DFT results

B4H16U (I422, No. 97) by r2SCAN+rVV10 → average volume per atom 7 A^3/atom
zincblende gallium nitride (F-43m, No. 216) by r2SCAN → average volume per atom 12 A^3/atom [experimental value: GaN (P63mc): volume = 11.52 Å³/atom (diffraction)]
GeNiTi half-Heusler by LDA → average volume per atom 14 A^3/atom
Ca2Cl4GeI (P-3m1, No. 164) by r2SCAN+rVV10 → average volume per atom 29 A^3/atom
LuNi4Sn (F-43m) by r2SCAN → average volume per atom 14 A^3/atom [experimental value: volume = 14.18 Å³/atom (diffraction)]
Mg2Rh5GeB2 (P4/mbm) by PBE → average volume per atom 13 A^3/atom [experimental value: volume = 12.61 Å³/atom (diffraction)]
EuH2 (europium(II) hydride) (Pnma, No. 62) by r2SCAN+rVV10 → average volume per atom 13 A^3/atom [experimental value: volume = 14.20 Å³/atom (diffraction)]
Ga12P10Se2S (Cm) by HSE06 → average volume per atom 21 A^3/atom
InLi2MnO4 (P4/mmm, No. 123) by r2SCAN → average volume per atom 10 A^3/atom
rhombohedral aluminum carbide (R-3m, No. 166) by AM05 → average volume per atom 11 A^3/atom [experimental value: volume = 11.42 Å³/atom (diffraction)]
Ac3ZrBi2Sb3 (P63/mcm) by r2SCAN+rVV10 → average volume per atom 32 A^3/atom
AcNiSn (I41md, No. 109) by r2SCAN → average volume per atom 26 A^3/atom